Computed values

| Compound | Space group | experiment | Functional | Elastic constant C33 [GPa] | Elastic constant C44 [GPa] | Elastic constant C66 [GPa] |
|---|---|---|---|---|---|---|
| hexagonal ReB2 | P63/mmc | C33 = 1023 GPa (hexagonal ReB2 type, 295 K, resonant ultrasound spectroscopy), C44 = 269 GPa (hexagonal ReB2 type, 295 K, resonant ultrasound spectroscopy), C66 = 241 GPa (hexagonal ReB2 type, 295 K, resonant ultrasound spectroscopy) | BEEF-vdW | 1008 | 260 | 241 |
| rock-salt EuO | - | C44 = 54 GPa (ultrasonic velocity) | HSE06+D3 | 216 | 55.4 | 55.4 |